The electron affinity of Dy is 1.5 kJ/mol.

Yb has no positive electron affinity: its atomic anion is unbound.